Task: estimate the r2SCAN result for a Fe8Ga2Si(20-1) slab (C2/m, no. 12).
Answer: surface formation energy 1.87 J/m²

Task: estimate the PBEsol result for BaHSI (P6_3mc, no. 186).
Answer: lowest q = 0 optical phonon frequency ν_opt (minus sign if imaginary) 28.82 cm⁻¹, mean high-frequency relative permittivity 3.641, directionally averaged long-wavelength refractive index 1.908 and birefringence (n_e − n_o) -0.048

Task: estimate the r2SCAN result for Sc2Co2Sn (Immm, no. 71).
Answer: formation energy per atom -0.38 eV per atom

Q: What does r2SCAN give for Y2RuSi2 (C2/m, no. 12)?
A: The density of states at the Fermi energy is 0.51 per eV per atom.

Q: What does r2SCAN give for Eu2W3O12 (europium(III) tungstate) (C2/c, no. 15)?
A: The formation energy relative to the convex hull is 0.0 meV/atom, the cohesive energy E_c is 6.32 eV per atom, the density is 7.32 g/cm³ and the ΔE_f with SOC is -2.649 eV per atom.
In experiments on it, the density is 7440 kg/m³, or 7.44 g/cm³.

Q: What does PBEsol give for substitutional carbon on the nitrogen site (site 6 of 6) in HfZr4TiN6 (P4mm, no. 99) (1 of 24 replaced)?
A: The substitutional energy is 1.75 eV.

Q: What does Eliashberg theory (on r²SCAN's linear response, with PBEsol's spin-orbit correction) give for TiWB (Cmcm)?
A: The Sommerfeld constant from r2SCAN with any spin-orbit coupling correction included is 4.29 mJ/(mol K²), the anisotropic Migdal–Eliashberg critical temperature T_c (r²SCAN, SOC-corrected where applicable) is 0.0 K, the electron-phonon coupling constant λ is 0.30, the T_c (iso. Eliashberg, r2SCAN, incl. any SOC correction) is 0.0 K, the λ × mean-squared phonon energy from r2SCAN (SOC correction included, if any) is 369 meV² and the logarithmic average phonon frequency ω_log is 25.9 meV.

Task: estimate the r2SCAN result for CrNi5P (P4/mmm).
Answer: magnetic moment at the Cr site 2.74 μ_B

Task: estimate the PBEsol result for Sc4Si7 (P-6m2, no. 187) (wavelength: 633, thickness: 10).
Answer: CIE 1976 colour parameter b* 2, C* 2, integrated solar absorptance A_sol of an optically flat surface 38 %, visible light transmittance of a film 10 nm thick 17 %, width of the photon-energy range with indefinite permittivity 0.00 eV and 633 nm reflectivity contrast between light polarizations 5 points

Task: estimate the r²SCAN+rVV10 result for CsAg2YBr6 (R3, no. 146).
Answer: formation energy relative to the convex hull 56 meV/atom, cohesive energy E_c 3.45 eV per atom and density 4.79 g/cm³

Q: What does r2SCAN give for hieratite (potassium hexafluorosilicate) (remark: without LO-TO splitting)?
A: The ω_max(Γ) is 732 cm⁻¹.
Experiment gives it a highest zone-centre phonon of 722 cm⁻¹ (cubic, powder, infrared and INS).

Task: estimate the HSE06 + SOC result for electrons in MgBe2Te3 (Cc).
Answer: peak relaxation-time-normalized power factor at room temperature with S at least 100 μV K⁻¹ in absolute value 3.0 ×10¹⁰ W/(m K² s)